Simulation summary

InBrCl2 in Fddd by DD-RSH-CAM -> theoretical E_g (DD-RSH-CAM) 5.67 eV
Ca2TiSnSi2O10 in P-1 by r²SCAN -> Si 3p orbital occupancy per atom 0.9, occupied Si 3p band centre relative to the VBM -3.89 eV, O 2p orbital occupancy per atom 5.1, occupied O 2p band centre relative to the VBM -2.17 eV
ZrCo4B4 in P42/n by r²SCAN -> Zr 4d contribution to N(E_F) in states per eV per Zr atom 0.27, Co 3d contribution to N(E_F) in states per eV per Co atom 0.30, B 2p contribution to N(E_F) in states per eV per B atom 0.093
beta-cristobalite SiO2 in I-42d, Be substitutional on Si, 1-in-16 replacement by HSE -> cell length a 4.942 angstrom, unit-cell parameter c 7.444 angstrom, mean distance between the dopant and its 4 nearest neighbours 1.581 angstrom, relative variation of the volume per atom -1.421 %
InAlSb2 in Cm by AM05 (remark: doubtful: it relaxed to a cell whose proportions differ from the given one's by over 8%) -> density of electronic states g(E) within roughly 0.2 eV on either side of the Fermi level 0.379 states/eV per atom, avg. Fermi velocity v_F 9.482 10⁵ m/s
BaMg2Si2O7 in C2/c by r²SCAN with spin–orbit coupling -> r2SCAN+SOC band gap 5.45 eV
SnS in P3m1, (0001) in-plane biaxial strain of -0.75% by rev-vdW-DF2 (remark: doubtful: it relaxed to a cell whose proportions differ from the given one's by over 8%) -> strain-induced change in total energy 0.576 meV atom⁻¹, average in-plane stress (tensile positive) -0.414 GPa
Mg2HfRh3 in P-3m1 by r²SCAN -> atomic volume 15.5 Å³/atom
Mg8TiSi3O16 in Pm by rigid-ion Morse (force field) -> bulk modulus K 117 GPa
NaLuZn2F8 in I422 by r²SCAN -> average electron effective mass 0.56 m₀
SnGeSi6 in Pm, +0.75% [100]/[001] shear strain by GFN1-xTB (tight binding) -> strain-induced change in total energy 0.115 meV atom⁻¹, shearing stress (τ) 0.214 GPa
CeOs4P12 in Im-3 by vdW-DF3-opt2 -> atomic volume 15.6 Å³/atom
Ho2NiSn6 in Cmmm by r²SCAN -> optical dielectric constant (real part, 633 nm) -4.4, ε_2 at 633 nm 24
beta-NaFeO2-type LiInS2 by HSE -> theoretical direct band gap 3.32 eV, theoretical electronic band gap E_g with SOC included 3.30 eV [measured: band gap 3.72 eV (orthorhombic wurtzite-type (beta-NaFeO2 type), single crystal, 80 K, optical absorption edge), band gap 3.6 eV]
Na4IrO4 in I4/m by HSE -> theoretical direct band gap 2.42 eV, theoretical electronic band gap E_g with SOC included 2.28 eV
crystalline Cr deposited on a-HfSiO4, interfacial oxygen 7 nm⁻² by r²SCAN with HSE06 band edges (remark: a learned potential made the glass; doubtful) -> hole Schottky barrier 3.754 eV